Simulation summary

According to r2SCAN meta-GGA, tetragonal CsNa2Mn3As3 (space group P4/nmm) has a theoretical bandgap of 1.0 eV.
At the r2SCAN+rVV10 level, rhombohedral KBiHf2O6 (space group R3) shows a theoretical bandgap of 3.9 eV.
At the HSE06 hybrid DFT level, orthorhombic Na2Ni3S4 (space group Fmmm) shows a theoretical bandgap of 1.7 eV.
According to DFT-LDA, chalcopyrite zinc germanium phosphide has a theoretical bandgap of 1.0 eV. In experiments on ZnGeP2 (I-42d), the band gap is 2.05 eV (experimental pseudodirect gap quoted from Landolt-Börnstein).
According to HSE06 hybrid DFT, orthorhombic Cd(HCO2)2 (space group Pnnm) has a theoretical bandgap of 5.9 eV.
According to r2SCAN+U, orthorhombic NiPtO3 (space group Cmmm) has a theoretical bandgap of 1.5 eV.
According to GGA-PBEsol, tetragonal Ni6GaSe2 (space group I4mm) has a theoretical bandgap of 0.0 eV.
According to r2SCAN+rVV10, orthorhombic LiAgI2 (space group Pna21) has a theoretical bandgap of 3.1 eV.
At the HSE06 hybrid DFT level, hexagonal KGeAs (space group P63mc) shows a theoretical bandgap of 0.8 eV.
According to GGA-PBE, tetragonal Ru2Al3 (space group I4/mmm) has a theoretical bandgap of 0.0 eV.
According to r2SCAN meta-GGA, triclinic Ta3Co2Ru4B6 (space group P1) has a theoretical bandgap of 0.0 eV.
According to r2SCANh, hawleyite (cadmium sulfide) has a theoretical bandgap of 2.2 eV. Experimentally, it has a band gap of 2.42 eV (sphalerite, 298 K).
According to HSE06@PBE, monoclinic Ag2CO3 (silver carbonate) (space group C2/m) has a theoretical bandgap of 1.8 eV. In experiments on Ag2CO3 (monoclinic, P21/m), the band gap is 2.5 eV.
According to HSE06 hybrid DFT, Tl2PbMgTe4 (space group I-42m) has a theoretical bandgap of 0.5 eV.
At the HSEsol level, an ultrathin sheet of BiGe2SbS5 (+0.75% biaxial strain in its plane) shows a theoretical bandgap of 1.0 eV.
According to GGA-PBE, ScZrCoNiGa2 (space group Pmn21) (no spin) has a theoretical bandgap of 0.0 eV.
At the r2SCAN meta-GGA level, NaBaOsH7 (space group C2221) shows a theoretical bandgap of 3.1 eV.
According to PBE+D3(BJ), an ultrathin sheet of ScGaS3 (two layers, parallel, S over Ga) has a theoretical bandgap of 0.0 eV.
At the r2SCAN+U level, monoclinic K2Mn3F12 (space group C2/m) shows a theoretical bandgap of 1.6 eV.
At the GGA-PBEsol level, cubic TiNb3Li4 (space group Im-3m) shows a theoretical bandgap of 0.0 eV.
At the GGA-PBE level, ZnSe (zinc selenide) shows a theoretical bandgap of 1.4 eV. When it is measured, the band gap is 2.7 eV (p-type).
According to HSEsol, tetragonal Tl3BrF2 (space group P4mm) has a theoretical bandgap of 3.1 eV.
According to GW (G0W0@r2SCAN), zinc-blende magnesium sulfide has a theoretical bandgap of 5.6 eV.
According to r2SCAN meta-GGA, body-centered cubic vanadium (at 6 GPa) has a theoretical bandgap of 0.0 eV. In experiments on V (Im-3m) at ambient pressure, the band gap is 0 eV (a metal, no gap).